Calculated properties

Q: What does rVV10 give for MnS$_{2}$ [R$\bar{3}$m, No. 166] (+1.2% biaxial strain in the (0001) plane)?
A: The net spin moment is 0.99 Bohr magnetons per atom.

Task: estimate the r²SCAN result for NbCo$_{2}$Zn [Fm$\bar{3}$m, No. 225].
Answer: net spin moment 0.00 Bohr magnetons per atom

Task: estimate the r²SCAN result for CuAl3As2Se2 [P-4m2].
Answer: net spin moment 0.00 Bohr magnetons per atom

Task: estimate the r2SCANh result for MoNO2F5 [P1].
Answer: net spin moment 0.00 Bohr magnetons per atom

Q: What does r2SCAN+rVV10 give for Zr$_{5}$TlB$_{8}$Bi [P3m1, No. 156]?
A: The net spin moment is 0.00 Bohr magnetons per atom.

Task: estimate the PBEsol+SOC result for UAsS [P4/nmm, No. 129] (remark: doubtful).
Answer: net spin moment 0.51 Bohr magnetons per atom
Experiment gives UAsS (P4/nmm) a saturation moment per atom of 0.39 μB (4.2 K, spontaneous moment from easy-axis magnetisation).

Q: What does PBEsol give for RuRh$_{2}$Co (11$\bar{2}$0) [R$\bar{3}$m, No. 166] (6.6 Å film)?
A: The net spin moment is 0.53 Bohr magnetons per atom.

Task: estimate the r2SCAN+rVV10 result for Sc$_{2}$SbTe$_{3}$ [C2/m, No. 12] (remark: the magnetic order is undecided).
Answer: net spin moment 0.00 Bohr magnetons per atom